First-principles data

Ag4V2O7 (silver pyrovanadate) [No. 61] | B3LYP (remark: it relaxed far from the starting structure) | a 10.981 Å | lattice constant b 16.038 Å | cell parameter along the c axis 20.180 Å
Sn3S2Se4 [No. 156], [0001] axis strained uniaxially by +1% | r²SCAN+D3(BJ) | a 3.768 Å | cell parameter along the c axis 18.59 Å | theoretical density 5.349 g/cm3 | average nearest-neighbour interatomic distance 2.655 Å | shortest Sn nearest-neighbour distance 2.607 Å | maximum distance from Sn to its first-shell neighbors 2.698 Å
Sn2Cd3S3Se2 [R3m] | GGA-PBEsol | a 4.206 Å | cell parameter along the c axis 56.87 Å | theoretical density 4.739 g/cm3 | average nearest-neighbour interatomic distance 2.629 Å
A15 V3Sn [Pm-3n] | r²SCAN+rVV10 | a 5.006 Å [observed: a = 4.94 Å (cubic)]
double perovskite barium zinc tungstate | r²SCAN | a 8.138 Å | theoretical density 7.640 g/cm3 | average nearest-neighbour interatomic distance 2.143 Å [observed: a = 8.118 Å (powder XRD)]
ZnPd2Pt5 [No. 139], substitutional Al on the Pt site (next to 8 Pt and 4 Zn), 1 out of 25 | r²SCAN | a 3.904 Å | cell parameter along the c axis 15.60 Å | mean dopant–neighbour distance over the 12 closest atoms 2.707 Å | relative change in volume per atom -0.286 %
Sn4InCu3Ca2 [No. 115] | r²SCAN | a 4.386 Å | cell parameter along the c axis 11.70 Å | theoretical density 6.352 g/cm3 | average nearest-neighbour interatomic distance 2.778 Å | mean nearest-neighbour (NN) distance of indium for a coordination number of 8 2.959 Å
Na2O (sodium oxide) [No. 227], +2% equibiaxial strain in (111) | HSE | a 9.984 Å | theoretical density 0.828 g/cm3 | average nearest-neighbour interatomic distance 2.159 Å | shortest O nearest-neighbour distance 2.153 Å | maximum distance from O to its first-shell neighbors 2.165 Å | strain perpendicular to the (111) plane -2.298 % [observed: unstrained Na2O (Fm-3m): density 2.395 g/cm³]
PuAl2 [Fd-3m] | GGA-PBEsol (remark: not the ground state) | a 7.721 Å | theoretical density 8.601 g/cm3 | average nearest-neighbour interatomic distance 2.887 Å [observed: a = 7.848 Å (MgCu2 type, Al-rich limit), density 8.089 g/cm³ (X-ray density)]
InNd4SbS9 [No. 96] | GGA-PBE | a 10.243 Å | cell parameter along the c axis 28.095 Å [observed: a = 10.072, c = 27.829 Å (293 K, diffraction)]
diopside (calcium magnesium metasilicate) [No. 15] | SCAN | a 9.727 Å | lattice constant b 8.875 Å | cell parameter along the c axis 5.245 Å | interaxial angle β 106.02 deg [observed: a = 9.752, b = 8.926, c = 5.248 Å (powder XRD, on the paper's own axes)]
L21 VRu2Si | r²SCAN0 | a 5.867 Å
CsSbS2 [No. 14] | r²SCANh | a 7.868 Å | lattice constant b 9.911 Å | cell parameter along the c axis 7.068 Å | interaxial angle β 100.69 deg [observed: a = 7.715, c = 7.059 Å (structure determination, on the paper's own axes)]
ZnCs4As2 [No. 166] | HSE | a 6.309 Å | cell parameter along the c axis 28.42 Å | theoretical density 3.797 g/cm3 | average nearest-neighbour interatomic distance 3.105 Å | shortest interatomic contact 2.312 Å
Zn4AuRh3 [No. 47], substitutional Ni on the Au site, 1 out of 4 | r²SCAN | a 3.075 Å | lattice constant b 4.196 Å | cell parameter along the c axis 8.400 Å | mean dopant–neighbour distance over the 14 closest atoms 2.742 Å | relative change in volume per atom -1.630 %
LaTi2Al20 [Fd-3m] | RPBE | a 14.854 Å [observed: a = 14.771 Å (298 K, diffraction)]
normal spinel magnesium aluminate | r²SCAN | a 8.094 Å [observed: a = 8.059 Å (spinel, single crystal)]
V6ZrHfGe4 [No. 38], +1.2% equibiaxial strain in (001) | r²SCAN | a 5.185 Å | lattice constant b 5.180 Å | cell parameter along the c axis 13.96 Å | theoretical density 7.673 g/cm3 | average nearest-neighbour interatomic distance 2.607 Å | shortest V nearest-neighbour distance 2.579 Å
NbPt12Zn3 [P4/mmm], Ag substituting for Pt (site 1 of 5), 1 in 24 | r²SCAN | a 3.934 Å | cell parameter along the c axis 15.55 Å | mean dopant–neighbour distance over the 12 closest atoms 2.775 Å | relative change in volume per atom 0.330 %
AgNb2 [No. 129] | GGA-PBEsol | a 3.321 Å | cell parameter along the c axis 9.415 Å | theoretical density 9.390 g/cm3 | average nearest-neighbour interatomic distance 2.811 Å | mean nearest-neighbour (NN) distance of silver for a coordination number of 9 2.838 Å
SrFe2As2 (Sr-122) [No. 139] | BEEF-vdW | a 3.988 Å | cell parameter along the c axis 12.379 Å [observed: a = 3.92, c = 12.4 Å (tetragonal, 300 K)]
Pt2HfSe5Te [No. 156], -2.4% equibiaxial strain in (0001) | r²SCAN+D3(BJ) | a 3.686 Å | cell parameter along the c axis 17.85 Å | theoretical density 8.627 g/cm3 | average nearest-neighbour interatomic distance 2.572 Å | shortest Hf nearest-neighbour distance 2.651 Å | maximum distance from Hf to its first-shell neighbors 2.657 Å
AlNiCo2 [No. 225], [111] axis strained uniaxially by +0.8% | GGA-PBEsol | a 5.594 Å | theoretical density 7.724 g/cm3 | average nearest-neighbour interatomic distance 2.417 Å | shortest Co nearest-neighbour distance 2.417 Å | maximum distance from Co to its first-shell neighbors 2.438 Å | average transverse strain -0.133 %
LiBa4Ga5Se12 [P-421c] | GGA-PBEsol | a 13.564 Å | cell parameter along the c axis 6.472 Å [observed: a = 13.591, c = 6.515 Å (93 K, diffraction)]
Zn2Mn3LiO8 [No. 15] | PBE+U | a 10.24 Å | lattice constant b 6.016 Å | cell parameter along the c axis 10.04 Å | ∠(a, c) of the conventional cell 108.5 deg
TiK2Br4I2 [No. 12] | HSE | a 13.32 Å | lattice constant b 7.551 Å | cell parameter along the c axis 7.798 Å | theoretical density 3.533 g/cm3 | average nearest-neighbour interatomic distance 2.769 Å | ∠(a, c) of the conventional cell 123.0 deg
BaMnNiP2 [I-4m2], Cd substituting for Mn, 1 in 5 | r²SCAN | a 3.834 Å | cell parameter along the c axis 12.75 Å | mean dopant–neighbour distance over the 4 closest atoms 2.525 Å | relative change in volume per atom 3.673 %
TaNbW2Mo8 [P-1], +2.4% biaxial strain in the (100) plane | r²SCAN | a 5.222 Å | lattice constant b 6.502 Å | cell parameter along the c axis 7.097 Å | theoretical density 11.86 g/cm3 | average nearest-neighbour interatomic distance 2.722 Å | shortest Ta nearest-neighbour distance 2.747 Å
LiCrGe2O6 [P21/c] | optB88-vdW | a 9.636 Å | lattice constant b 8.753 Å | cell parameter along the c axis 5.356 Å | interaxial angle β 103.08 deg [observed: a = 9.792, b = 8.715, c = 5.335 Å (monoclinic pyroxene, low-temperature, 2 K, neutron powder diffraction, on the paper's own axes)]
In6N3PAs2 [No. 157], under 6 GPa | r²SCAN | a 6.555 Å | cell parameter along the c axis 6.390 Å | theoretical density 6.368 g/cm3 | average nearest-neighbour interatomic distance 2.250 Å | shortest N nearest-neighbour distance 2.139 Å | maximum distance from N to its first-shell neighbors 2.252 Å
Sn2Rh [No. 140] | DFT-LDA | a 6.351 Å | cell parameter along the c axis 5.625 Å [observed: a = 6.398, c = 5.643 Å (CuAl2 type, quenched from above 500 C)]
Cd3Zn3Se5Te [Cm], Al substituting for Cd (site 2 of 3), 1 in 9 | r²SCAN | a 14.07 Å | lattice constant b 4.222 Å | cell parameter along the c axis 11.92 Å | mean dopant–neighbour distance over the 4 closest atoms 2.476 Å | relative change in volume per atom -0.110 %